Task: give the experimental result for RbFeF3 (cubic perovskite, Pm-3m, 5 atoms per cell, 298 K, X-ray powder diffraction).
Answer: volume of the unit cell 73 Å³

Q: What volume of the unit cell has been measured for MnSe (F-43m, Z = 4, diffraction)?
A: 197 Å³.

Task: give the experimental result for CdSnP2 (I-42d, Z = 4).
Answer: volume of the unit cell 401 Å³

Q: What volume of the unit cell has been measured for RbYbO2 (R-3m, hexagonal axes, 12 atoms per cell, diffraction)?
A: 194 Å³.

Task: give the experimental result for ZnCr2S4 (spinel, Fd-3m, 56 atoms per cell).
Answer: volume of the unit cell 976 Å³

Q: What volume of the unit cell has been measured for C7H7N2O3 (P-1, 38 atoms per cell, 100 K, diffraction)?
A: 345 Å³.

Q: What volume of the unit cell has been measured for ZrSiO4 (zircon, I41/amd, Z = 4)?
A: 262 Å³.

Task: give the experimental result for Sr2InPd2 (C2/c, 20 atoms per cell, diffraction).
Answer: volume of the unit cell 511 Å³

Task: give the experimental result for GaMg (tI32, I41/a, Z = 16).
Answer: volume of the unit cell 613 Å³

Task: give the experimental result for BaNa2V2FeO8 (P-3m1, 14 atoms per cell, 293 K, diffraction).
Answer: volume of the unit cell 191 Å³

Q: What volume of the unit cell has been measured for SrIn2P2 (hexagonal layered, P63/mmc, 10 atoms per cell, single crystal, quoted from earlier crystal growth work)?
A: 259 Å³.

Q: What volume of the unit cell has been measured for NaIn (Fd-3m, 16 atoms per cell, diffraction)?
A: 391 Å³.

Task: give the experimental result for TbMnSi (P4/nmm, 6 atoms per cell, powder diffraction).
Answer: volume of the unit cell 114 Å³

Q: What volume of the unit cell has been measured for PbF2 (cubic, Fm-3m, Z = 4, single crystal)?
A: 211 Å³.

Q: What volume of the unit cell has been measured for Ta6Zn7 (R-3m, hexagonal axes, Z = 3, cell quoted from ICSD entry 652935)?
A: 604 Å³.

Task: give the experimental result for Al(H2O)6Cl3 (J2_2 type, R-3c, hexagonal axes, 132 atoms per cell).
Answer: volume of the unit cell 1420 Å³

Q: What volume of the unit cell has been measured for TiFe2 (MgZn2 type, P63/mmc, Z = 4, X-ray diffraction)?
A: 154 Å³.

Q: What volume of the unit cell has been measured for ZrZn2 (MgCu2 (C15) type, Fd-3m, 24 atoms per cell, at 35 at.% Zr)?
A: 404 Å³.

Q: What volume of the unit cell has been measured for CdO (cubic, Fm-3m, Z = 4)?
A: 102 Å³.

Q: What volume of the unit cell has been measured for FeSe (B8_1, P63/mmc, 4 atoms per cell)?
A: 68 Å³.

Q: What volume of the unit cell has been measured for Ag2C6O5N3H17S2 (P21, Z = 2, 173 K, diffraction)?
A: 682 Å³.

Q: What volume of the unit cell has been measured for Mo3N2Cl11 (Pca21, 64 atoms per cell, diffraction)?
A: 1670 Å³.

Task: give the experimental result for ScRh3C (filled Cu3Au type, Pm-3m, 5 atoms per cell, slightly carbon-deficient ScRh3C1-x, in equilibrium with Rh and C).
Answer: volume of the unit cell 65 Å³

Task: give the experimental result for Tm2Mn2O7 (Fd-3m, Z = 8, 30 K, neutron powder diffraction).
Answer: volume of the unit cell 956 Å³